DFT results

Formula & Case & lab value & Theory & Superconducting temperature by isotropic Eliashberg theory [K] & Superconducting temperature by anisotropic Eliashberg theory in r2SCAN, with any correction for spin-orbit coupling [K] & Electron-phonon coupling λ & Logarithmic mean energy of the phonons that couple in r2SCAN, with any correction for spin-orbit coupling [meV] & Sommerfeld coefficient γ in r2SCAN, with any correction for spin-orbit coupling [mJ/(mol K²)] & London penetration depth without defects [nm] \\
\hline
beta-tungsten monoboride & spin-orbit: if heavy & superconducting temperature 2.8 K (by magnetic measurements); WB (I41/amd): Sommerfeld coefficient 2.12 mJ/(mol K²) & Eliashberg theory (on r2SCAN's linear response, with PBEsol's spin-orbit correction) & 6.3 & 6.7 & 0.69 & 23.5 & 3.13 & 36 \\